ZrSiC$_{2}$ in P3m1, at 10 GPa
functional: LDA (VWN)
calculated minimum direct band gap: 0.709 eV

CdBr$_{2}$ in P6$_{3}$mc, 2D slab, 2 layers
functional: HSE12s
calculated minimum direct band gap: 4.459 eV
hole conductivity effective mass (directional harmonic mean): 0.992 m₀
experiment: bulk CdBr2 (R-3m): band gap 4.47 eV

ZnSnSb$_{2}$ in I-42d, -1% biaxial strain in the (110) plane
functional: HSEsol+SOC
calculated minimum direct band gap: 0.385 eV
total energy per atom referenced to zero strain: 2.067 meV per atom
half-trace of the in-plane stress tensor (compression negative): -1.084 GPa
experiment: unstrained ZnSnSb2 (chalcopyrite, I-42d): band gap 0.4 eV (298 K)

TiO2-II in Pbcn
functional: DD-RSH-CAM
calculated minimum direct band gap: 5.206 eV
experiment: TiO2 (anatase, I41/amd): smallest direct gap 3.98 eV (experiment quoted from earlier work)

Pb$_{5}$S$_{2}$Se$_{2}$Te in C2/m, -2.25% uniaxial strain along [010], other dimensions held
functional: DFT-HSE06
calculated minimum direct band gap: 0.731 eV
total energy per atom referenced to zero strain: 6.474 meV per atom
applied uniaxial stress (σ > 0 for tension): -3.235 GPa

Ag2SnSe2Te in Cmc21, at 1 GPa
functional: DFT-r2SCAN
calculated minimum direct band gap: 0.258 eV

LaLuCu$_{2}$O$_{2}$S$_{2}$ in P4mm
functional: DFT-HSE06
calculated minimum direct band gap: 2.441 eV

C$_{6}$H$_{12}$S$_{2}$ in P-1
functional: RS-DDH+SOC
calculated minimum direct band gap: 5.068 eV

AlWN$_{3}$ in Ama2
functional: DFT-r2SCAN
calculated minimum direct band gap: 2.254 eV

Sr$_{4}$GeTe$_{5}$ in I4/mmm
functional: evGW0@r2SCAN
calculated minimum direct band gap: 1.598 eV

Zn$_{2}$CdTeO$_{6}$ in R3
functional: r2SCAN+D4
calculated minimum direct band gap: 1.802 eV

Pb$_{3}$SnS$_{3}$Se in R3m
functional: DFT-PBEsol
remark: doubtful: the gap is so narrow that the bands may be crossed or inverted
calculated minimum direct band gap: 0.086 eV

SnGe$_{3}$Si$_{6}$ in Imm2
functional: DFT-HSE06
calculated minimum direct band gap: 0.599 eV

C$_{17}$H$_{22}$B$_{10}$ in P-1
functional: HSE06+D3(BJ)
calculated minimum direct band gap: 2.773 eV

CO$_{2}$ in C2/c
functional: DD-r2SCANH
calculated minimum direct band gap: 12.02 eV

Ag$_{2}$CdGeS$_{4}$ in I-4
functional: DFT-HSE06
calculated minimum direct band gap: 1.972 eV
experiment: Ag2CdGeS4 (Pna21): band gap 2.32 eV (UV/vis/NIR diffuse reflectance)